{"formula": "Nd8BiO4(AsO4)7", "sg": "P1", "xc": "HSE06", "mass per unit volume [g/cm³]": 6.10, "decomposition energy (negative if stable) [meV/atom]": 47}
{"formula": "GeAtBr", "sg": "P3m1", "xc": "r²SCAN+rVV10", "calculated energy band gap [eV]": 1.97}
{"formula": "Sb2TeS2", "sg": "R-3m", "xc": "r²SCAN+rVV10", "11 component of the elastic stiffness tensor in Voigt notation [GPa]": 84.7, "12 component of the elastic stiffness tensor in Voigt notation [GPa]": 32.3, "13 component of the elastic stiffness tensor in Voigt notation [GPa]": 19.2, "33 component of the elastic stiffness tensor in Voigt notation [GPa]": 35.6, "44 component of the elastic stiffness tensor in Voigt notation [GPa]": 19.9, "14 component of the elastic stiffness tensor in Voigt notation [GPa]": -8.6}
{"formula": "Cu2CdSiTe2S2", "sg": "C2", "xc": "Boltzmann equation in r²SCAN", "average κL at 300 K (BTE, r2SCAN) [W m-1 K-1]": 3.75, "lowest directional κL at 300 K (r2SCAN, phonon BTE) [W m-1 K-1]": 3.47, "max-to-min anisotropy ratio of the phonon thermal conductivity at 300 K from r²SCAN BTE calculations": 1.13, "average phonon broadening relative to mode frequency at 300 K from the BTE with the r2SCAN functional [%]": 2.76, "off-diagonal share of the lattice thermal conductivity at 300 K from r2SCAN Boltzmann transport [%]": 1.93}
{"formula": "Ho2O2Se", "sg": "P-3m1", "xc": "r2SCAN", "hole effective mass in the ab plane [m₀]": 0.52, "hole effective mass along the c axis [m₀]": 4.4}
{"formula": "Ba2TaN3", "sg": "C2/c", "xc": "r2SCAN", "Fröhlich α (electrons)": 2.26, "conduction-band polaron binding energy [meV]": 89, "electron-polaron mass m_pol [m₀]": 1.3, "⟨ħω_LO⟩ [meV]": 38}
{"formula": "CdCrF6", "sg": "R-3", "xc": "HISS", "V/N [Å3/atom]": 14.8, "expt.": "volume = 13.42 Å³/atom (diffraction)"}
{"formula": "GdPt", "sg": "Pnma", "xc": "r2SCAN", "mean interband ε″ (800–2500 nm)": 30}
{"formula": "strontium calcium orthosilicate (SrCaSiO4)", "sg": "Pnma", "xc": "PBEsol ΔSCF, scaled to measurement", "estimated position of the lowest-energy 4f–5d absorption of trivalent cerium [eV]": 2.81}
{"formula": "Cs4PCl", "sg": "R-3m", "xc": "r²SCAN+rVV10", "Cs 5p PDOS per atom integrated over occupied states": 6.0, "centroid of the occupied Cs 5p PDOS (E_VBM = 0) [eV]": -10.17, "P 3p PDOS per atom integrated over occupied states": 4.8, "centroid of the occupied P 3p PDOS (E_VBM = 0) [eV]": -0.34, "Cl 3p PDOS per atom integrated over occupied states": 5.8, "centroid of the occupied Cl 3p PDOS (E_VBM = 0) [eV]": -5.06}
{"formula": "a-Si0.52Sr0.35Al0.13O1.58", "xc": "r²SCAN+rVV10", "remark": "a learned potential made the glass; this method failed its lab check; its conductivities tend to be low", "Allen-Feldman thermal conductivity at 100 K [W m-1 K-1]": 0.368, "Allen-Feldman thermal conductivity at 150 K [W m-1 K-1]": 0.474, "Allen-Feldman thermal conductivity at 200 K [W m-1 K-1]": 0.545, "Allen-Feldman thermal conductivity at 250 K [W m-1 K-1]": 0.596, "Allen-Feldman thermal conductivity at 400 K [W m-1 K-1]": 0.688, "Allen-Feldman thermal conductivity at 500 K [W m-1 K-1]": 0.722}
{"formula": "ScV2O4", "sg": "I41/amd", "xc": "r²SCAN+SOC", "m_orb(V) for M ∥ c [μ_B]": -0.014, "m_orb(V) for M ∥ a [μ_B]": -0.033}
{"formula": "K4CdV5O15Cl", "sg": "P4", "xc": "r2SCAN", "shortest V–O distance [angstrom]": 1.58, "shortest Cd–O distance [angstrom]": 2.24, "shortest Cd–Cl distance [angstrom]": 2.59, "shortest K–O distance [angstrom]": 2.74}
{"formula": "ordered Sc0.4Ga0.6N", "sg": "Imm2", "xc": "r2SCAN", "lowest optical-branch frequency at the BZ center (negative for an imaginary mode) [1/cm]": 119.2, "direction-averaged lattice contribution to the thermal conductivity at 300 K [W m-1 K-1]": 51.63, "average κL at 300 K (isotopically pure) [W m-1 K-1]": 53.79}
{"formula": "LaCuSb2(001)", "sg": "P4/nmm", "case": "top layer half a plane of Sb, then La", "xc": "r²SCAN+rVV10", "E_surf [J/m^2]": 1.06}
{"formula": "TaCuCo4", "sg": "F-43m", "xc": "r2SCAN", "remark": "without LO-TO splitting", "highest Γ-point phonon frequency [1/cm]": 402}